Measured properties

## BaGe3Rh (I4mm, 10 atoms per cell)
Measured results
volume of the conventional unit cell: 210.3 Å³, or 21.03 Å³ per atom